{"compound": "NaAlTe2", "space_group": "P-3m1", "method": "BEEF-vdW", "remark": "without LO-TO splitting", "highest-frequency Γ mode without LO–TO splitting [cm^-1]": 307}
{"compound": "cubic ScPt3 (110)/monoclinic barium dititanate (10-1) interface", "method": "r2SCAN+rVV10 with HSE06 band edges", "remark": "this method failed a lab check: a barrier's change between two metals on one substrate", "φBn [eV]": 0.294, "φBp [eV]": 3.28}
{"compound": "AgMgInSe3", "space_group": "Cm", "method": "r2SCAN+rVV10 and r2SCAN", "αe": 0.381, "polaron binding energy for electrons [meV]": 11, "electron-polaron mass m_pol [m_0]": 0.14, "Fröhlich polaron coupling constant for holes": 1.20, "h⁺ polaron binding energy [meV]": 34, "polaron mass for holes [m_0]": 1.2}
{"compound": "P3121 IrGe4(0001) on I-42d AgAlSe2(103)", "method": "r2SCAN+rVV10", "closest atomic contact across the interface [Å]": 2.40, "interface dipole potential [eV]": -0.96}
{"compound": "Zr2NbAl2", "space_group": "P4/mbm", "method": "DFT (r2SCAN)", "G [GPa]": 72.9, "Young's modulus [GPa]": 181, "Poisson ratio (ν)": 0.24, "mass density [g/cc]": 5.58, "bulk modulus (K) [GPa]": 116, "universal anisotropy index A^U": 0.78}
{"compound": "Fe3PtN(111) slab", "space_group": "Pm-3m", "system": "outermost layer a half layer of N, subsurface Fe3Pt", "method": "DFT (r2SCAN)", "outward relaxation of surface N atoms relative to the slab center [Å]": -0.02}
{"compound": "monoclinic NbTe2", "space_group": "C2/m", "system": "-1.5% biaxial strain in the (100) plane", "method": "DFT (r2SCAN)", "lattice constant a [Å]": 15.22, "length of lattice vector b [Å]": 3.638, "unit cell dimension c [Å]": 9.462, "mass density [g/cc]": 7.087, "mean NN distance [Å]": 2.747, "shortest Te–neighbor distance in the first coordination shell [Å]": 2.674, "measured": "NbTe2 (C2/m): a = 19.39, b = 3.64, c = 9.38 Å (powder, X-ray diffraction, on the paper's own axes); unstrained NbTe2 (C2/m): density = 7.6 g/cm³"}
{"compound": "ZrTiPd", "space_group": "P4/nmm", "system": "Sc substituting for Zr, 1 in 8", "method": "DFT (r2SCAN)", "ΔE_sub [eV]": -0.1}
{"compound": "CaV4O8", "space_group": "C2/m", "method": "r2SCAN+U", "nearest-neighbour V–O distance [Å]": 1.88, "nearest-neighbour Ca–O distance [Å]": 2.38}
{"compound": "Zn2SnS4", "space_group": "P-42m", "method": "hybrid DFT (HSE06)", "theoretical band gap [eV]": 2.3}
{"compound": "SrNiGe2", "space_group": "R-3m", "method": "DFT (r2SCAN)", "Vzz(Sr) [×10²¹ V/m²]": 0.71, "Sr-site field-gradient asymmetry parameter": 0.00, "magnitude of the Sr quadrupole coupling constant [MHz]": 5.22, "highest zero-field quadrupole resonance frequency of the Sr nuclei [MHz]": 0.870, "Vzz(Ni) [×10²¹ V/m²]": -1.13, "Ni-site field-gradient asymmetry parameter": 0.00}
{"compound": "Al2O3(001) slab", "space_group": "Pbcn", "system": "outermost layer a half layer of O, subsurface O and Al", "method": "DFT (r2SCAN)", "surface energy per unit area [J/m2]": 2.0, "measured": "Al2O3 (phase not stated): mean surface energy = 0.905 J/m² (polycrystal)"}